Simulation summary

r2SCAN meta-GGA predicts that Cs4KCuBi2 (space group R-3m) has an atomic volume of 46.0 A^3/atom. HSE06 hybrid DFT gives Hg2NbSbO6 (space group C2) an atomic volume of 18.1 A^3/atom. r2SCAN+U predicts that Cu3O4 (space group P21) has an atomic volume of 11.0 A^3/atom. r2SCAN meta-GGA predicts that AlInGa2As3Sb (space group Amm2) (biaxially strained by +4.5% in the (001) plane) has an atomic volume of 26.9 A^3/atom. r2SCAN meta-GGA predicts that ordered ZrSb0.5P0.5 (space group P63/mmc) has an atomic volume of 21.3 A^3/atom. r2SCAN+rVV10 gives Tb7MnI12 (space group R-3) an atomic volume of 36.6 A^3/atom. r2SCAN meta-GGA gives TiW2Re (space group Immm) an atomic volume of 15.5 A^3/atom. DFT (PBEsol) predicts that CrPt9Au2 (space group P4/mmm) has an atomic volume of 15.1 A^3/atom. DFT-LDA predicts that VFeRhPt (space group Pmmm) (at 12 gigapascals) (remark: doubtful) has an atomic volume of 12.0 A^3/atom. BEEF-vdW predicts that Tl2SrPbBr6 (space group R3) has an atomic volume of 41.5 A^3/atom. r2SCAN meta-GGA predicts that TlF (space group Fm-3m) has an atomic volume of 21.5 A^3/atom. When TlF (Pma2) is measured, the volume is 20.52 Å³/atom (diffraction). r2SCAN+rVV10 gives KLuSe2 (space group R-3m) an atomic volume of 27.3 A^3/atom. PET-MAD-S 1.6 (machine-learned potential) gives Cd5SSe3Te (space group R3m) (-2.4% strain applied along the [11-20] axis) an atomic volume of 29.0 A^3/atom. r2SCAN+rVV10 gives TlAgScCl5 (space group C2/c) an atomic volume of 26.1 A^3/atom. r2SCAN+rVV10 predicts that Ba2AgNpS5 (space group Cmc21) has an atomic volume of 26.0 A^3/atom. r2SCAN meta-GGA predicts that GdCuSi2 (space group Cmcm) has an atomic volume of 17.0 A^3/atom. PET-OMat-S (machine-learned potential) predicts that Rb2Li2STe (space group P4mm) has an atomic volume of 28.5 A^3/atom. PET-OMat-S (machine-learned potential) predicts that InGa3Al4As8 (space group R3m) has an atomic volume of 24.4 A^3/atom. r2SCAN meta-GGA predicts that MnPt5Bi (space group P4/mmm) has an atomic volume of 17.5 A^3/atom. r2SCAN meta-GGA predicts that K6MgO4 (space group P63mc) has an atomic volume of 18.5 A^3/atom. r2SCAN meta-GGA predicts that Sr2Pt2Sn (space group Fdd2) has an atomic volume of 25.4 A^3/atom. vdW-DF2 predicts that Hf3Si2 (space group P4/mbm) has an atomic volume of 19.0 A^3/atom. r2SCAN meta-GGA gives Mg2Zn5O7 (space group Imm2) (Imm2 order with 48% unlike pairs) an atomic volume of 11.8 A^3/atom. DFT-LDA predicts that MnPdCuGe2 (space group I-4m2) has an atomic volume of 14.7 A^3/atom. r2SCAN meta-GGA gives hexagonal VB2 an atomic volume of 7.8 A^3/atom. Experimentally, VB2 (P6/mmm) has a volume of 7.93 Å³/atom (295 K, diffraction). r2SCAN+U gives AgPu(SO4)2 (space group C2/m) an atomic volume of 14.3 A^3/atom. DFT (PBEsol) predicts that Rh2Ni2Mg3In (space group Fmmm) has an atomic volume of 14.5 A^3/atom. r2SCAN meta-GGA gives Mg5Pt4Au (space group P4/mmm) an atomic volume of 15.8 A^3/atom. SevenNet-0 (machine-learned potential) predicts that Sr3Zn2Sn2 (space group Immm) (biaxially strained by +3% in the (001) plane) has an atomic volume of 32.5 A^3/atom. HSE06+D3 predicts that Ga2S3 (space group R-3m) has an atomic volume of 18.1 A^3/atom. In experiments on Ga2S3 (Cc), the volume is 21.34 Å³/atom (294 K, diffraction). r2SCAN meta-GGA predicts that WMn4Pb4 (space group C2/m) has an atomic volume of 22.3 A^3/atom. r2SCAN+U predicts that perovskite TlMnF3 has an atomic volume of 15.3 A^3/atom.